DFT results

SnSeS (P1), +1% biaxial strain parallel to (001) | HSEsol | calculated energy band gap: 1.27 eV; vs expt.: SnSeS (alloy, P-3m1): band gap 1.59 eV (nanostructure, diffuse reflectance)
Sn4AuRb3 (Pmmn) | HSE | bulk modulus K at the HSE06 level: 15 GPa | shear modulus (HSE06): 8 GPa | Young's modulus E from the HSE06 hybrid functional: 20 GPa